{"formula": "chalcopyrite CdGeAs2", "sg": "I-42d, no. 122", "case": "start: HSE06", "measured": "band gap 0.53 eV", "xc": "G0W0@HSE06", "least direct gap by G0W0 from HSE06 [eV]": 0.53, "excess of the least direct gap over the band gap by G0W0 from HSE06 [eV]": 0.00}